First-principles data

PBEsol+DMFT gives MgY2Ni2 in Immm (P = 1.5 GPa) an electronic specific heat coefficient of 9.820 mJ/(mol K²).
r2SCAN gives Rh5IrPt4 in P4/mmm a formation energy relative to the convex hull of 8 meV atom⁻¹, an energy of cohesion of 5.74 eV per atom, a DOS(EF) of 1.33 per eV per atom, a γ_band of 31.3 mJ/(mol K²), a theoretical density of 17.12 g cm⁻³ and a formation enthalpy with spin-orbit coupling of -0.040 eV per atom.
r2SCAN gives ZrCoCu in Cmcm a formation energy relative to the convex hull of 90 meV atom⁻¹, an energy of cohesion of 4.93 eV per atom, a DOS(EF) of 0.73 per eV per atom, a γ_band of 5.16 mJ/(mol K²) and a theoretical density of 8.18 g cm⁻³.
PBEsol gives SrMg2Bi2 in P-3m1 a lowest zone-center optical phonon frequency (negative if imaginary) of 54.99 1/cm, an isotropically averaged linear thermal expansion coefficient (TEC) at room temperature of 15.32 ppm/°C, a linear thermal expansion coefficient perpendicular to the c axis at room temperature of 13.58 ppm/°C, a CTE ∥ c at room temperature of 18.81 ppm/°C, an overall Grueneisen parameter (T = 300 K) of 1.310 and a heat capacity Cp at room temperature of 122.15 J/(mol K).
r2SCAN gives TlBa2Ca3Cu4O11 in Pmm2 a formation energy relative to the convex hull of 16 meV atom⁻¹, an energy of cohesion of 4.72 eV per atom, a DOS(EF) of 0.14 per eV per atom, a γ_band of 7.1 mJ/(mol K²), a theoretical density of 6.15 g cm⁻³ and a formation enthalpy with spin-orbit coupling of -1.897 eV per atom.
r2SCAN predicts that Ni3Ga7 has a relative volume change upon formation from the pure elements of -11.95 %, a ΔHf of -296.2 kJ/mol, an E(compound) − E(competing phases) of 12.9 kJ/mol, an E of 182.100 GPa, a modulus of hydrostatic compression of 118.7 GPa and an elastic shear modulus of 73.2 GPa.
r2SCAN gives Hf2NiSi3 in Fmmm a formation energy relative to the convex hull of 80 meV atom⁻¹, an energy of cohesion of 5.91 eV per atom, a DOS(EF) of 0.17 per eV per atom, a γ_band of 2.46 mJ/(mol K²), a theoretical density of 9.00 g cm⁻³ and a formation enthalpy with spin-orbit coupling of -0.677 eV per atom.
r2SCAN gives Rh4Ir3Zn in C2/m a formation energy relative to the convex hull of 26 meV atom⁻¹, an energy of cohesion of 5.68 eV per atom, a DOS(EF) of 0.73 per eV per atom, a γ_band of 13.84 mJ/(mol K²), a theoretical density of 15.8 g cm⁻³ and a formation enthalpy with spin-orbit coupling of -0.111 eV per atom.
HSE06, harmonic, at constant volume predicts that tetragonal copper(II) chromite (CuCr2O4) in I41/amd has a CV (298 K, harmonic, HSE06) of 126.7 J/(mol K). In experiments on it, the heat capacity is 148.08 J/(mol K) (298 K).
r2SCAN predicts that CaAuSi in Pnma has a formation energy relative to the convex hull of 42 meV atom⁻¹, an energy of cohesion of 4.09 eV per atom, a DOS(EF) of 0.39 per eV per atom, a γ_band of 2.79 mJ/(mol K²), a theoretical density of 7.31 g cm⁻³ and a formation enthalpy with spin-orbit coupling of -0.728 eV per atom.
r2SCAN gives Al4As2O9 in Pbam a lattice vibrational entropy at 50 K of 8 J/(mol K), a lattice vibrational entropy at 100 K of 38 J/(mol K), a lattice vibrational entropy at 200 K of 125 J/(mol K), a lattice vibrational entropy at 298 K of 212 J/(mol K), a lattice vibrational entropy at 600 K of 420 J/(mol K) and a lattice vibrational entropy at 1000 K of 597 J/(mol K).
PBEsol+DMFT gives CoNi5Al2 in I4/mmm an electronic specific heat coefficient of 65.264 mJ/(mol K²).
r2SCAN gives rocksalt vanadium mononitride (VN) a Cv(50 K) of 3.2 J/(mol K), a Cv(100 K) of 13.8 J/(mol K), a Cv(200 K) of 29.6 J/(mol K), a Cv(298 K) of 38.0 J/(mol K), a Cv(600 K) of 46.4 J/(mol K) and a Cv(1000 K) of 48.6 J/(mol K). In experiments on it, the heat capacity is 38 J/(mol K) (298.16 K, low-temperature calorimetry).
r2SCAN predicts that MgRuGa in Amm2 has a formation energy relative to the convex hull of 52 meV atom⁻¹, an energy of cohesion of 3.86 eV per atom, a DOS(EF) of 0.40 per eV per atom, a γ_band of 2.85 mJ/(mol K²) and a theoretical density of 7.19 g cm⁻³.
PBEsol+DMFT predicts that CoAgCu3 in R3m (biaxially strained by -1% in the (0001) plane) has an electronic specific heat coefficient of 40.500 mJ/(mol K²).
PBEsol+DMFT predicts that MnRu2Li in R-3m has an electronic specific heat coefficient of 24.320 mJ/(mol K²).
r2SCAN gives BaRh3Si2 in P6/mmm a formation energy relative to the convex hull of 20 meV atom⁻¹, an energy of cohesion of 5.47 eV per atom, a DOS(EF) of 0.25 per eV per atom, a γ_band of 3.54 mJ/(mol K²) and a theoretical density of 8.01 g cm⁻³.
r2SCAN gives V5Mo2Cr2 in P-1 a formation energy relative to the convex hull of 75 meV atom⁻¹, an energy of cohesion of 4.62 eV per atom, a DOS(EF) of 1.05 per eV per atom, a γ_band of 22.23 mJ/(mol K²) and a theoretical density of 7.53 g cm⁻³.
r2SCAN gives Mg6CuZn in I4/mmm a formation energy relative to the convex hull of 56 meV atom⁻¹, an energy of cohesion of 1.98 eV per atom, a DOS(EF) of 0.36 per eV per atom, a γ_band of 6.80 mJ/(mol K²) and a theoretical density of 2.94 g cm⁻³.
r2SCAN+rVV10 gives Sr3PtBi2 in Pnma a formation energy relative to the convex hull of 40 meV atom⁻¹, an energy of cohesion of 3.86 eV per atom, a DOS(EF) of 0.03 per eV per atom, a γ_band of 0.48 mJ/(mol K²), a theoretical density of 7.39 g cm⁻³ and a formation enthalpy with spin-orbit coupling of -0.982 eV per atom.
r2SCAN predicts that Ni4IrZn3 in Pmma has a formation energy relative to the convex hull of 46 meV atom⁻¹, an energy of cohesion of 3.92 eV per atom, a DOS(EF) of 0.73 per eV per atom, a γ_band of 13.84 mJ/(mol K²), a theoretical density of 10.9 g cm⁻³ and a formation enthalpy with spin-orbit coupling of -0.156 eV per atom.
r2SCAN gives TbMgNi in Cmcm a formation energy relative to the convex hull of 0.0 meV atom⁻¹, a DOS(EF) of 0.64 per eV per atom, a γ_band of 4.53 mJ/(mol K²) and a theoretical density of 6.33 g cm⁻³.
r2SCAN+rVV10 gives Sr2La4Bi3N2 in I4/mmm a formation energy relative to the convex hull of 71 meV atom⁻¹, an energy of cohesion of 4.76 eV per atom, a DOS(EF) of 0.28 per eV per atom, a γ_band of 7.3 mJ/(mol K²), a theoretical density of 6.89 g cm⁻³ and a formation enthalpy with spin-orbit coupling of -1.288 eV per atom.
r2SCAN+U gives MgCoRuO6 in P-31c a formation energy relative to the convex hull of 122 meV atom⁻¹, a DOS(EF) of 0.27 per eV per atom, a γ_band of 5.67 mJ/(mol K²) and a theoretical density of 5.10 g cm⁻³.